{"formula": "Yb4Ge3O9F6 (Cmcm, Z = 4, diffraction)", "source": "lab-measured", "unit-cell volume [Å³]": 1117}
{"formula": "Sc2Ni21B6 (Fm-3m, 116 atoms per cell, 298 K)", "source": "lab-measured", "unit-cell volume [Å³]": 1186}
{"formula": "Tl (alpha, hcp, P63/mmc, 2 atoms per cell, 293 K)", "source": "lab-measured", "unit-cell volume [Å³]": 57.22}
{"formula": "Mo (bcc, Im-3m, 2 atoms per cell, extrapolated to zero carbon content)", "source": "lab-measured", "unit-cell volume [Å³]": 31.16}
{"formula": "C17H9O (C2, Z = 4, 296 K, diffraction)", "source": "lab-measured", "unit-cell volume [Å³]": 1123}
{"formula": "Sr2RuO4 (I4/mmm, 14 atoms per cell, diffraction)", "source": "lab-measured", "unit-cell volume [Å³]": 191}
{"formula": "ZnH2C4O4 (C2/c, Z = 4, 298 K, diffraction)", "source": "lab-measured", "unit-cell volume [Å³]": 477.1}
{"formula": "W (β, A15, Pm-3n, 8 atoms per cell)", "source": "lab-measured", "unit-cell volume [Å³]": 128.8}
{"formula": "K5SnBi3 (P21/c, Z = 4, diffraction)", "source": "lab-measured", "unit-cell volume [Å³]": 1457}
{"formula": "Ti (ω, P6/mmm, 3 atoms per cell)", "source": "lab-measured", "unit-cell volume [Å³]": 52.17}
{"formula": "MnO2 (β, rutile type, P42/mnm, 6 atoms per cell)", "source": "lab-measured", "unit-cell volume [Å³]": 55.48}
{"formula": "CsTiAsO5 (Pna21, Z = 8, diffraction)", "source": "lab-measured", "unit-cell volume [Å³]": 989}